[experimental] Sr4Fe6O13 (Iba2, 92 atoms per cell, diffraction): volume of the unit cell = 1171 Å³
[experimental] AlVTe2O8 (P21/c, 48 atoms per cell, 298 K, diffraction): volume of the unit cell = 626.5 Å³
[experimental] GdCo2Si2 (tetragonal ThCr2Si2 type, I4/mmm, 10 atoms per cell, powder X-ray diffraction): volume of the unit cell = 149.9 Å³
[experimental] Ta3Au (Pm-3n, Z = 2, diffraction): volume of the unit cell = 142.2 Å³
[experimental] LaMnSi2 (Cmcm, Z = 4, powder X-ray diffraction): volume of the unit cell = 301.8 Å³
[experimental] Si3N4 (α, P31c, Z = 4, powder, X-ray and electron diffraction): volume of the unit cell = 294.1 Å³
[experimental] BH13C6NF3 (P212121, Z = 4, 143 K, diffraction): volume of the unit cell = 811 Å³
[experimental] C6H3O4N2Cl (P212121, 64 atoms per cell, 150 K, diffraction): volume of the unit cell = 776.8 Å³
[experimental] CuS (P63/mmc, 12 atoms per cell): volume of the unit cell = 205.5 Å³
[experimental] SeCl (P21/c, Z = 8, diffraction): volume of the unit cell = 475.6 Å³
[experimental] CaTl (CsCl type, Pm-3m, Z = 1): volume of the unit cell = 56.93 Å³
[experimental] Si2Cl2O3 (R-3, hexagonal axes, 84 atoms per cell, 291 K, diffraction): volume of the unit cell = 1709 Å³
[experimental] LiNiO2 (layered H1, rhombohedral, R-3m, hexagonal axes, 12 atoms per cell, powder, hexagonal setting, synchrotron XRD): volume of the unit cell = 101.5 Å³
[experimental] Ba4LiNb3O12 (8H perovskite, P63mc, 40 atoms per cell): volume of the unit cell = 556.3 Å³
[experimental] Gd2Ti2O7 (Fd-3m, 88 atoms per cell, powder X-ray diffraction): volume of the unit cell = 1060 Å³
[experimental] Al2Mn3(SiO4)3 (cubic, Ia-3d, 160 atoms per cell): volume of the unit cell = 1549 Å³
[experimental] CsSbF6 (R-3, hexagonal axes, Z = 3, diffraction): volume of the unit cell = 446.9 Å³
[experimental] CsBr (Pm-3m, 2 atoms per cell, 298 K): volume of the unit cell = 79.51 Å³
[experimental] C7H6BFO2 (P-1, 34 atoms per cell, 100 K, diffraction): volume of the unit cell = 334.8 Å³
[experimental] Os (hcp, P63/mmc, 2 atoms per cell, 298 K): volume of the unit cell = 27.94 Å³
[experimental] UOs2 (Fd-3m, Z = 8, diffraction): volume of the unit cell = 424.2 Å³
[experimental] Li2O (cF12, Fm-3m, 12 atoms per cell): volume of the unit cell = 99.25 Å³
[experimental] Nd2O3 (hexagonal La2O3 type, P-3m1, Z = 1, 299 K): volume of the unit cell = 76.15 Å³
[experimental] NaVS2 (R3m, hexagonal axes, 12 atoms per cell, diffraction): volume of the unit cell = 203.8 Å³